formula & symmetry & case & functional & remark & computed bandgap energy [eV] & experiment \\
\hline
SrCaAuSb & F-43m & - & r2SCAN+rVV10 & - & 0.7 & - \\
triclinic Ca$_{16}$ScSn$_{14}$O$_{48}$N & P-1 & spin-unpolarized & r2SCANh & - & 2.4 & - \\
Tl2BeSiTe4 & I-42m & - & DFT-HSE06 & - & 0.8 & - \\
orthorhombic MgCa$_2$GeO & Imma & - & DFT-HSE06 & - & 0.0 & - \\
LaAu2O4 & C2/c & - & DFT-HSE06 & - & 1.9 & - \\
hexagonal PbRbIO$_6$ & P6$_3$22 & - & DFT-HSE06 & - & 3.0 & - \\
tetragonal SnTiZrO$_6$ & P4$_2$nm & - & DFT-HSE06 & - & 3.7 & - \\
monoclinic C$_4$H$_{14}$Br$_4$N$_2$Pd & P2$_1$/c & - & r2SCAN+rVV10 & - & 1.3 & - \\
tetragonal CuPt$_4$Ca$_2$Si$_3$ & P-4m2 & - & DFT-r2SCAN & - & 0.0 & - \\
triclinic Ba$_2$MnAs$_2$O$_8$ & P-1 & - & DFT-HSE06 & - & 3.8 & - \\
monoclinic Cs$_3$NdP$_2$O$_8$ & P2$_1$/m & - & DFT-HSE06 & 4f levels left out & 6.5 & - \\
tetragonal Sc$_3$LuS$_4$F$_4$ & I4mm & +2.25% isotropic strain within the (110) plane & DFT-HSE06 & - & 1.6 & - \\
monoclinic IrNaRb$_2$Br$_6$ & C2/m & - & DFT (LDA) & - & 1.6 & - \\
MnZrSe3 & P-1 & - & r2SCAN+rVV10 & - & 0.4 & - \\
monoclinic Be$_3$(AsO$_4$)$_2$·2H$_2$O & C2/c & - & DFT-r2SCAN & - & 5.2 & - \\
trigonal In$_6$B & P-3m1 & - & DFT-r2SCAN & - & 0.0 & - \\
Y4RhAl12 & Im-3m & - & DFT-r2SCAN & - & 0.0 & - \\
La2Pt3CuSn4 & P-4m2 & - & DFT-r2SCAN & - & 0.0 & - \\
trigonal In$_2$Pt$_3$Mg & P-3m1 & - & DFT-r2SCAN & - & 0.0 & - \\
monoclinic Pa$_2$ThKO$_3$N$_3$ & C2/m & - & DFT-HSE06 & - & 3.0 & - \\
GaAl3O6 & Ia-3 & - & DFT-HSE06 & - & 6.2 & GaAl3O6 (alloy, R-3c): band gap 7.88 eV (film, XPS energy-loss onset) \\
Ca3Ga2P4 & C2/c & - & DFT-r2SCAN & - & 1.3 & - \\
cubic SnPd$_2$Hf & Fm-3m & lattice fixed to that of LiPd$_2$Sn & HISS+SOC & - & 0.0 & - \\
scheelite ZrGeO$_4$ & - & - & G0W0 with spin-orbit coupling & - & 6.3 & - \\